C18H36I20N4 (space group P-1) was studied in DFT-HSE06, where its theoretical energy gap equals 1.7 eV.

As measured, La2O3 (P-3m1) has an electronic permittivity of 4 (from refractive index squared). cubic lanthanum(III) oxide (space group Ia-3) was studied in DFT-HSE06, where its ion-clamped dielectric constant equals 3.72, its lowest zone-centre optical mode frequency equals 79 1/cm and its top of the phonon spectrum at Γ with the LO–TO correction applied equals 548 1/cm.

Hole carriers in monoclinic Mg(BF4)F (space group C2/c) was studied in r²SCAN + SOC (remark: The holes are so heavy that they may hop rather than move in bands, which the calculation assumes), where its Seebeck coefficient at 300 K and a carrier concentration of 1e+18 cm⁻³ equals 849 μV/K, its Seebeck coefficient at 300 K and a carrier concentration of 1e+19 cm⁻³ equals 650 μV/K, its Seebeck coefficient at 300 K and a carrier concentration of 1e+20 cm⁻³ equals 452 μV/K and its Seebeck coefficient at 300 K and a carrier concentration of 1e+21 cm⁻³ equals 252 μV/K.

Within DFT-r2SCAN, hexagonal lanthanum manganese copper phosphide La2Mn3Cu9P7 (space group P-6) is found to have a mean interband ε″ (800–2500 nm) of 15.

Within DFT-r2SCAN, clinopyroxene CaZnGe2O6 is found to have a square root of the a-axis mean-square displacement of Ge at 298 K of 0.064 angstrom, an rms displacement u_rms of Ge along [010] at T = 298 K of 0.073 angstrom, an rms displacement of Ge along c at 298 K of 0.068 angstrom, a square root of the a-axis mean-square displacement of O at 298 K of 0.085 angstrom, an rms displacement u_rms of O along [010] at T = 298 K of 0.091 angstrom and an rms displacement of O along c at 298 K of 0.086 angstrom.

tetragonal Rb2Yb2SbAs (space group P4mm) was studied in r²SCAN+rVV10, where its size of the As NMR quadrupolar coupling CQ equals 23.4 MHz and its highest nuclear quadrupole resonance frequency of arsenic equals 11.7 MHz.

Experimentally, VMoO5 (P4/n) has a band gap of 1.6 eV (photoacoustic spectroscopy). VMoO5 (space group P4/nmm) was studied in DFT-HSE06, where its theoretical energy gap equals 3.3 eV.

cubic ZrTiCoIr intermetallic (space group F-43m) was studied in DFT-r2SCAN, where its volume-normalised absorption cross-section of a small spherical particle in water over 400–700 nm equals 9.7 μm²/μm³ and its volume-normalised absorption cross-section of a small spherical particle in water over 700–1350 nm equals 6.3 μm²/μm³.

Within DFT-r2SCAN, P 2p core electrons in monoclinic Sr3Cu3(PO4)4 (space group P2_1/c) (reference: CoP, in space group 62) is found to have a core-level-to-VBM binding energy difference of 131.54 eV, a core-level shift (CLS) of 2.04 eV, a ΔBE (initial-state contribution) of -0.51 eV and a screening contribution to the core-level shift of 2.55 eV.

hexagonal Ba3SbBO3 (space group P6_3/mmc) was studied in r²SCAN and r²SCAN+rVV10, where its ε(0) equals 13.

monoclinic hafnium niobium molybdenum nitride HfNbMo2N4 (space group P2/m) (at the lattice parameters of HfZrMo2N4) was studied in DFT-PBEsol, where its theoretical energy gap equals 0.0 eV.

The (10-14) surface of rhombohedral Ni2O3 (dinickel trioxide) (space group R-3c) was studied in DFT-r2SCAN, where its surface energy γ equals 1.5 J/m2.

Within r²SCAN with HSE06 band edges, a vacant Sc site in rhombohedral Sc6TeO12 (space group R-3) (remark: further charges may be stable) is found to have a ZPL energy for electron capture by the -1 charge state of 3.53 eV and a classical electron capture barrier ΔEb (initial charge -1) of 0.00 eV.

trigonal RbFe(SO4)2 (space group P-3) (T = 300 K) was studied in r²SCAN+U, where its lattice contribution to the thermal diffusivity equals 0.89 mm²/s and its volumetric heat capacity at constant volume equals 1.93 MJ/(m³ K).

Within r²SCAN+rVV10, K2CaPaSe4 (space group P2/m) is found to have a m*_DOS (electrons) of 5.8 m₀, an electron effective density of states (Nc) at 300 K of 3.5e+20 cm^-3, an energy distance to the next-lowest conduction band with the same spin orientation of 0.12 eV, a hole DOS mass mdh of 24 m₀, an effective DOS Nv (T = 300 K) of 3e+21 cm^-3 and an energy separation to the next valence band of the same spin of 1.56 eV.

Al2SbAs (space group Pmn21) was studied in DFT-HSE06, where its theoretical lowest direct bandgap equals 1.59 eV and its theoretical Eg^SOC equals 1.47 eV.

When CaHg (Pm-3m) is measured, a = 3.75 Å (cubic). Within DFT-r2SCAN, CsCl-type CaHg (space group Pm-3m) is found to have an a-axis lattice constant of 3.761 angstrom, a ρ_calc of 7.512 g/cm3, a mean nearest-neighbour (NN) spacing of 3.257 angstrom and a smallest interatomic separation of 3.257 angstrom.

Within DFT-HSE06, Cs3RbPd2Te4 (space group C2) is found to have a theoretical energy gap of 1.3 eV.

monoclinic barium platinum arsenide Ba3Pt2As4 (space group C2/m) was studied in r²SCAN+rVV10, where its elastic stiffness C46 equals -2.1 GPa.

Within r²SCAN+rVV10, the SiO2(100) (I-42d)/orthorhombic SrV2O6(001) interface is found to have a smallest cross-interface atomic separation of 1.65 angstrom.

Within r²SCAN with HSE06 band edges, a vacant Li site in monoclinic lithium zinc tin selenide Li2ZnSnSe4 (space group Pc) (Wyck. 2a, frac. coords. 0.25 0.34 0.76) (remark: further charges may be stable) is found to have an ε(−1/0) − Ev of 0.73 eV and an Ec − ε(−1/0) of 1.85 eV.

hexagonal WRu3 intermetallic (space group P-6m2) was studied in DFT-r2SCAN, where its percent a-axis strain at 1% volumetric strain equals 0.35 and its percent c-axis strain at 1% volumetric strain equals 0.30.

As measured, P (black phosphorus, Cmce) has an electron mass of 0.103 m_e (single crystal, cyclotron mass, field perpendicular to bc plane, 1.3-3.2 meV, cyclotron resonance). As measured, P (orthorhombic black phosphorus, Cmce) has an electron mass of 0.047 m_e (single crystal, along c, time-resolved ARPES). Within r²SCAN+rVV10, trigonal P (phosphorus) (space group P-3m1) is found to have an electron effective mass in the ab plane of 0.22 m₀ and an electron effective mass along [001] of 0.67 m₀.

The (011) surface of AuVO3 (space group Imma) was studied in DFT-r2SCAN (remark: perhaps lowered by a distortion), where its surface energy γ equals 0.3 J/m2.